{"compound": "orthorhombic magnesium orthogermanate (Mg2GeO4)", "space_group": "No. 55", "system": "(010) facet, 18.0 Å film", "method": "TASK", "E_vac − E_CBM [eV]": 1.20}
{"compound": "Ti2Ge", "space_group": "I4/mcm", "method": "vdW-DF-cx", "remark": "doubtful: it includes the strain energy of another functional's geometry", "ΔE relative to P-62m [meV per atom]": 60.10}
{"compound": "cubic V3B7O13Br", "space_group": "No. 219", "method": "a learned potential, on a structure that the potential relaxed and DFT didn't", "V_MLIP (MLIP-relaxed geometry, not DFT-relaxed) [Å³ per atom]": 9.36, "MLFF formation energy E_form of the MLFF-optimised structure without DFT re-optimisation [eV per atom]": -2.532, "MLIP energy above competing phases (MLIP-relaxed structure, no DFT relaxation) [meV per atom]": -6}
{"compound": "Rb2SnBr5Cl", "space_group": "I4mm", "method": "r2SCAN+rVV10", "energy above hull (E_hull) [meV per atom]": 3, "cohesive energy (E_coh) [eV per atom]": 3.01, "mass density [g/cm³]": 4.15, "energy of formation including the spin-orbit interaction [eV per atom]": -1.465}
{"compound": "monoclinic Y4AsS2", "space_group": "No. 12", "method": "r2SCAN", "lightness (L*)": 66, "color coordinate a*": 5, "CIELAB b* (+ yellow, − blue)": 6, "chroma in the CIE L*a*b* colour space": 8}
{"compound": "Ni2SnTe", "space_group": "P-6m2", "method": "r2SCAN", "remark": "metallic, and in good metals electrons carry most of the heat", "B/G ratio": 2.18, "longitudinal acoustic velocity [km s⁻¹]": 4.62, "transverse sound velocity [km s⁻¹]": 2.47, "average speed of sound [km s⁻¹]": 2.75, "characteristic Debye temperature Θ [K]": 316, "minimum phonon thermal conductivity [W/m-K]": 0.79}
{"compound": "cubic germanium nitride (Ge3N4)", "space_group": "No. 220", "method": "r2SCAN", "largest electro-optic tensor element rij [pm/V]": 1.23, "maximum electro-optic figure of merit n³r [pm/V]": 15.1, "maximum electro-optic figure of merit n³r/ε (ε along the field) [pm/V]": 1.36, "RI": 2.303, "experiment": "Ge3N4 (Fd-3m): refractive index = 2.4 (Brillouin scattering combined with laser ultrasonics)"}
{"compound": "ScCuSn", "space_group": "F-43m", "system": "(110) surface", "method": "r2SCAN", "workfunction [eV]": 4.11}
{"compound": "monoclinic C16H20O3S", "space_group": "No. 9", "method": "r2SCAN+rVV10", "formation energy [eV per atom]": -0.22}
{"compound": "Ca2YBiO6", "space_group": "R-3", "method": "r2SCAN", "average electron effective mass [m0]": 0.66}
{"compound": "rhombohedral AmKPo2", "space_group": "No. 166", "method": "r2SCAN+rVV10", "N(EF) [per eV per atom]": 0.82}
{"compound": "TiPt4Zn3", "space_group": "Pmma", "method": "r2SCAN", "optical reflectivity R at 450 nm [%]": 53, "optical reflectivity R at 550 nm [%]": 53, "optical reflectivity R at 633 nm [%]": 54, "optical reflectivity R at 650 nm [%]": 55}
{"compound": "monoclinic CaBO3H", "space_group": "No. 14", "system": "at 600 K", "method": "r2SCAN", "lattice thermal conductivity along the a axis [W/m-K]": 2.8, "lattice thermal conductivity κl in the b direction [W/m-K]": 2.7, "κph ∥ c [W/m-K]": 2.4}
{"compound": "monoclinic Co3SrP2", "space_group": "No. 12", "method": "r2SCAN", "average Bader charge of Sr [e]": 1.35, "average Bader charge of Co [e]": 0.08, "average Bader charge of P [e]": -0.80}
{"compound": "gamma-Sr2GeSe4", "method": "r2SCAN and r2SCAN+rVV10", "remark": "signs depend on the cell's orientation", "ionic contribution to the Pockels coefficient r42 [pm/V]": 0.20, "ionic contribution to the Pockels coefficient r23 [pm/V]": -0.03, "ionic contribution to the Pockels coefficient r51 [pm/V]": -0.15, "ionic contribution to the Pockels coefficient r13 [pm/V]": -0.03, "ionic contribution to the Pockels coefficient r33 [pm/V]": 1.15}
{"compound": "hexagonal BeKAs", "space_group": "No. 194", "method": "r2SCAN", "mass density [g/cm³]": 3.01, "E_hull (compound itself excluded from the hull) [meV per atom]": 23, "cohesive energy (E_coh) [eV per atom]": 3.04}
{"compound": "rhombohedral SnIn4Se8", "space_group": "No. 160", "method": "HSE06", "calculated band gap [eV]": 0.46}
{"compound": "tetragonal CuRhTi", "space_group": "No. 107", "method": "r2SCAN", "C11 [GPa]": 218, "C12 [GPa]": 198, "C13 [GPa]": 141, "C33 [GPa]": 283, "C44 [GPa]": 83.9, "C66 [GPa]": 127}
{"compound": "cubic In6PtGe2O9", "space_group": "No. 225", "system": "holes", "method": "HSE06 + spin-orbit coupling", "Seebeck coefficient at 900 K and a carrier concentration of 1e+18 cm⁻³ [μV K⁻¹]": 802, "Seebeck coefficient at 900 K and a carrier concentration of 1e+19 cm⁻³ [μV K⁻¹]": 604, "Seebeck coefficient at 900 K and a carrier concentration of 1e+20 cm⁻³ [μV K⁻¹]": 406, "Seebeck coefficient at 900 K and a carrier concentration of 1e+21 cm⁻³ [μV K⁻¹]": 207}
{"compound": "NaAgCdF4", "space_group": "Imma", "method": "r2SCAN", "shortest Cd–F bond length [Å]": 2.19, "shortest Na–F bond length [Å]": 2.25, "shortest Ag–F bond length [Å]": 2.28}
{"compound": "trigonal HgPbSe2", "space_group": "No. 164", "method": "SCAN", "calculated band gap [eV]": 0.00}
{"compound": "orthorhombic perovskite bismuth indate", "space_group": "No. 33", "system": "+2.4% biaxial strain in the (001) plane", "method": "r2SCAN", "softest optical mode frequency at q = 0 (negative if unstable) [cm-1]": 49.71, "mean high-frequency relative permittivity": 5.523, "long-wavelength refractive index n∞ averaged over polarisation directions": 2.350}
{"compound": "monoclinic Ga2AgPd8", "space_group": "No. 12", "method": "r2SCAN", "mean atomic volume [Å³ per atom]": 15.0}
{"compound": "monoclinic Mo3GdBaKO12", "space_group": "No. 5", "method": "r2SCAN", "electric field gradient Vzz at K [×10²¹ V/m²]": 1.34, "K quadrupolar asymmetry parameter ηQ": 0.92, "unsigned quadrupole coupling constant (QCC) of K [MHz]": 1.96, "highest NQR transition frequency for K [MHz]": 1.11, "electric field gradient Vzz at Ba [×10²¹ V/m²]": 6.96, "Ba quadrupolar asymmetry parameter ηQ": 0.90}
{"compound": "Ac6ZnSi2S14", "space_group": "P3", "method": "r2SCAN+rVV10", "electron occupation of the 3d subshell per zinc atom": 10, "mean energy of the filled zinc 3d states measured from the valence band edge [eV]": -6.59, "electron occupation of the 6d subshell per actinium atom": 1.8, "electron occupation of the 5f subshell per actinium atom": 0.5, "mean energy of the filled actinium 5f states measured from the valence band edge [eV]": -2.32, "electron occupation of the 3p subshell per silicon atom": 2.2}
{"compound": "rhombohedral PtCoF6", "space_group": "No. 148", "system": "+0.8% biaxial strain in the (10-10) plane", "method": "HSE06", "max. atomic spin moment ms [Bohr magnetons]": 2.742, "strain energy Es [meV per atom]": 0.404, "avg. in-plane stress (+ = tension) [GPa]": 0.618}
{"compound": "tetragonal Ga2Co5Ti", "space_group": "No. 139", "method": "r2SCAN", "mean Ti Bader volume [Å^3]": 8.9, "mean Co Bader volume [Å^3]": 12.4, "mean Ga Bader volume [Å^3]": 12.4}
{"compound": "tetragonal ZnMnY2C", "space_group": "No. 123", "method": "HSE06", "remark": "doubtful: it relaxed to a cell whose proportions differ from the given one's by over 8%", "net magnetization [μB/atom]": 0.69}
{"compound": "In3Al2Sb2As3", "space_group": "R3m", "method": "N12", "remark": "without LO-TO splitting", "highest Γ-point phonon frequency [cm-1]": 355}
{"compound": "Ca3N2", "space_group": "C2/m", "method": "r2SCAN", "shortest Ca–N bond length [Å]": 2.32}
{"compound": "hexagonal WV2C3", "space_group": "No. 194", "system": "partner: Ru(0001), face: (0 0 1)", "method": "r2SCAN+rVV10", "interfacial adhesion work W_adh with Ru(0001) at the r²SCAN+rVV10 level [J m-2]": 6.36}
{"compound": "tetragonal V4SrCs2O12", "space_group": "No. 123", "system": "electron carriers", "method": "r2SCAN + spin-orbit coupling", "Seebeck coefficient at 600 K and a carrier concentration of 1e+18 cm⁻³ [μV K⁻¹]": -724, "Seebeck coefficient at 600 K and a carrier concentration of 1e+19 cm⁻³ [μV K⁻¹]": -526, "Seebeck coefficient at 600 K and a carrier concentration of 1e+20 cm⁻³ [μV K⁻¹]": -331, "Seebeck coefficient at 600 K and a carrier concentration of 1e+21 cm⁻³ [μV K⁻¹]": -152}